Calculated properties

With r2SCAN, we obtain for hcp Zn (P63/mmc) a resistivity from phonons at 300 K (in the basal plane) of 7.888 μΩ cm, a resistivity from phonons at 300 K (along c) of 10.42 μΩ cm, an electron-phonon coupling constant λ of 0.636 and an electrons' mean free path at 300 K of 11.85 nm. Experiment gives it a resistivity of 5.9 μΩ cm (hexagonal, single crystal, in the basal plane, 298 K), a resistivity of 6.15 μΩ cm (hcp, along c, 298 K) and an electron–phonon coupling constant of 0.38 (by McMillan's formula, from measured Tc with mu* = 0.13). Calculations on fluorite-type Ga2Au (under biaxial strain of +3% in the (001) plane) with PBEsol yield a resistivity from phonons at 300 K (in the basal plane) of 9.356 μΩ cm, a resistivity from phonons at 300 K (along c) of 11.25 μΩ cm, an electron-phonon coupling constant λ of 0.536 and an electrons' mean free path at 300 K of 10.84 nm. As measured, unstrained Ga2Au (Fm-3m) has a resistivity of 13 μΩ cm (295 K, quoted from Jan et al.) and a resistivity of 12.9 μΩ cm (293 K, quoted from Jan and Pearson). As measured, unstrained Ga2Au (fluorite, Fm-3m) has an electron–phonon coupling constant of 0.442 (single crystal, by McMillan's formula, from measured Tc, assuming mu* = 0.1). Calculations on WMoCSi (P3m1) with r2SCAN yield a resistivity from phonons at 300 K (in the basal plane) of 31.76 μΩ cm, a resistivity from phonons at 300 K (along c) of 15.00 μΩ cm, an electron-phonon coupling constant λ of 0.340 and an electrons' mean free path at 300 K of 7.364 nm. Calculations on D022 Al3Hf (I4/mmm) with PBEsol yield a resistivity from phonons at 300 K (in the basal plane) of 9.639 μΩ cm, a resistivity from phonons at 300 K (along c) of 10.32 μΩ cm, an electron-phonon coupling constant λ of 0.203 and an electrons' mean free path at 300 K of 16.29 nm. Calculations on tetragonal AlCoRhTa (P4mm) with r2SCAN yield a resistivity from phonons at 300 K (in the basal plane) of 19.53 μΩ cm, a resistivity from phonons at 300 K (along c) of 14.88 μΩ cm and an electrons' mean free path at 300 K of 8.241 nm. With PBEsol, we obtain for fluorite-type CoSi2 (Fm-3m) (-3% uniaxial strain along [001], other dimensions held) a resistivity from phonons at 300 K (in the basal plane) of 8.199 μΩ cm, a resistivity from phonons at 300 K (along c) of 8.739 μΩ cm, an electron-phonon coupling constant λ of 0.364 and an electrons' mean free path at 300 K of 11.54 nm. In the lab, unstrained CoSi2 (Fm-3m) shows a resistivity of 15 μΩ cm (single crystal, 298 K, high residual resistivity from defects). With r2SCAN, we obtain for NbSiAs (P4/nmm) (-3.6% biaxial strain in the (001) plane) (remark: doubtful: the k-mesh, or the interpolation on it, may be too coarse) a resistivity from phonons at 300 K (in the basal plane) of 26.32 μΩ cm, a resistivity from phonons at 300 K (along c) of 56.10 μΩ cm, an electron-phonon coupling constant λ of 0.167 and an electrons' mean free path at 300 K of 19.48 nm. Measurements on unstrained NbSiAs (P4/nmm) find a resistivity of 410 μΩ cm (300 K). Calculations on CsCl-type AlRu (under biaxial strain of -2% in the (001) plane) with PBEsol yield a resistivity from phonons at 300 K (in the basal plane) of 6.365 μΩ cm, a resistivity from phonons at 300 K (along c) of 6.350 μΩ cm, an electron-phonon coupling constant λ of 0.360 and an electrons' mean free path at 300 K of 9.247 nm. Experimentally, unstrained AlRu (Pm-3m) has a resistivity of 14.3 μΩ cm (polycrystal, 300 K, van der Pauw).